At the PBE+D3(BJ) level, Hg2PbS2Se in I-4m2, No. 119 shows a mean electron effective mass of 0.30 m_e.
According to GGA-PBEsol, rock-salt cesium fluoride in Fm-3m, No. 225 (-2% isotropic strain within the (001) plane) has a mean electron effective mass of 0.40 m_e.
At the GGA-PBE level, LiN2NaO6 in R-3, No. 148 shows a mean electron effective mass of 2.86 m_e.
According to PBE+D2, AlGa2PSb2 in I-4m2, No. 119 (using the Ga2AlPAs2 cell parameters) (remark: doubtful) has a mean electron effective mass of 0.31 m_e.
In the lab, AlAs (F-43m) shows an electron mass of 0.71 m_e (zinc blende, density-of-states). According to r²SCAN, zinc-blende aluminum arsenide in F-43m, No. 216 has a mean electron effective mass of 0.31 m_e.
According to GGA-PBEsol, Cl3Cs2HfI3 in R3m, No. 160 (remark: doubtful) has a mean electron effective mass of 1.43 m_e.
According to r²SCAN, CdAl2S4 in Fd-3m (on the lattice of ZnAl2S4) has a mean electron effective mass of 0.42 m_e.
At the GLLB-SC level, STeZn2 in R3m, No. 160 shows a mean electron effective mass of 0.16 m_e.
According to GGA-PBEsol, GaAl2PSb2 in Cm has a mean electron effective mass of 0.23 m_e.
At the optB86b-vdW+U level, Cr2KNaSe4 in C2/m, No. 12 (ferromagnetic) (remark: doubtful) shows a mean electron effective mass of 0.38 m_e.
According to r2SCAN+U, Ga2Mn2O7 in Fd-3m, No. 227 has a mean electron effective mass of 0.39 m_e.
According to WC, AlN3ScY in P3m1, No. 156 (remark: doubtful: the gap is so narrow that the bands may be inverted) has a mean electron effective mass of 0.27 m_e.
In experiments on ZnS (P63mc), the electron mass is 0.28 m_e (experimental value quoted from Madelung's 1992 compilation). At the GLLB-SC level, wurtzite zinc sulfide shows a mean electron effective mass of 0.21 m_e.
According to r²SCAN, CaO2Tl2 in R-3m, No. 166 has a mean electron effective mass of 0.59 m_e.
At the GGA-PBEsol level, Al2AsP in P3m1, No. 156 (-2.4% isotropic strain within the (11-20) plane) shows a mean electron effective mass of 0.32 m_e.
According to DFT-LDA, lithium oxide in Fm-3m, No. 225 (10 GPa) has a mean electron effective mass of 0.48 m_e.
At the PW91 level, rock-salt SrS in Fm-3m shows a mean electron effective mass of 0.40 m_e.
According to PBE+D3(BJ), Na3As-type lithium phosphide has a mean electron effective mass of 0.28 m_e.
Experiment gives In2O3 (Ia-3) an electron mass of 0.3 m_e (density-of-states). According to GGA-PBE, In2O3 in Pnma (remark: doubtful: the gap is so narrow that the bands may be inverted) has a mean electron effective mass of 0.09 m_e.
At the PBE+D3(BJ) level, tetragonal magnesium fluoride (-2% [001] uniaxial strain) shows a mean electron effective mass of 0.53 m_e.
At the r²SCAN level, AlInN2 in R-3m shows a mean electron effective mass of 0.20 m_e.
According to r2SCAN+rVV10, Br3O7Tl17 in P6_3/mmc, No. 194 has a mean electron effective mass of 0.33 m_e.
According to GGA-PBEsol, tetragonal spinel lithium zinc niobate (-0.8% [001] uniaxial strain) has a mean electron effective mass of 0.87 m_e.
Experimentally, TiNiSn (half-Heusler, F-43m) has an electron mass of 1.9 m_e (polycrystal, 1.3e+19 carriers per cm³, 298 K, density-of-states, derived from Seebeck coefficient and carrier density, minor Ti6Sn5 and Sn phases, Seebeck and Hall). According to MS2, half-Heusler titanium nickel tin (7.5 GPa) has a mean electron effective mass of 0.66 m_e.
According to r²SCAN, NaBeSb in P63/mmc has a mean electron effective mass of 0.51 m_e.
According to PW91, AlInN4Sc2 in R3m, No. 160 has a mean electron effective mass of 0.44 m_e.
At the GGA-PBEsol level, Al2BaO6Ti in P4/mmm, No. 123 (using the SrAl2TiO6 cell parameters) shows a mean electron effective mass of 0.88 m_e.
At the r²SCAN level, Sn2SiSe4 in Pc shows a mean electron effective mass of 0.82 m_e.
According to DFT-LDA, wurtzite aluminum nitride in P6_3mc, No. 186 (biaxially strained by +2% in the (0001) plane, cell otherwise fixed) has a mean electron effective mass of 0.29 m_e.
Experiment gives InAs (phase not stated) an electron mass of 0.023 m_e (4 K). At the r2SCAN+rVV10 level, 2H-indium arsenide shows a mean electron effective mass of 0.02 m_e.
At the DFT-LDA level, zinc-blende GeSi (-0.5% isotropic strain within the (001) plane) shows a mean electron effective mass of 0.26 m_e.
Experimentally, ZnTe (F-43m) has an electron mass of 0.124 m_e (conduction band edge). At the PW91 level, zinc telluride in F-43m, No. 216 shows a mean electron effective mass of 0.08 m_e.